Measured properties

LiF (NaCl type, Fm-3m, Z = 4, derived from density with Avogadro number 6.2e23, from measured density) was studied experimentally, and its volume of the unit cell equals 64 Å³.

ThCu2Si2 (ThCr2Si2 type, I4/mmm, Z = 2, X-ray diffraction) was studied experimentally, and its volume of the unit cell equals 166 Å³.

As measured, Li3AlH6 (rhombohedral, R-3, hexagonal axes, Z = 6, powder, hexagonal setting, quoted experimental data) is found to have a volume of the unit cell of 537 Å³.

As measured, Tl (hexagonal, P63/mmc, 2 atoms per cell) is found to have a volume of the unit cell of 57 Å³.

YbMg2Cu9 (hexagonal, ordered CeNi3-derived, P63/mmc, Z = 2, 300 K, powder x-ray diffraction) was studied experimentally, and its volume of the unit cell equals 353 Å³.

ZnCu3H6Cl2O6 (R-3m, hexagonal axes, Z = 3, 130 K, diffraction) was studied experimentally, and its volume of the unit cell equals 568 Å³.

SrCaC2O6 (Pmc21, 20 atoms per cell, diffraction) was studied experimentally, and its volume of the unit cell equals 245 Å³.

As measured, H6C4SN2O4 (P212121, 68 atoms per cell, 103 K, diffraction) is found to have a volume of the unit cell of 675 Å³.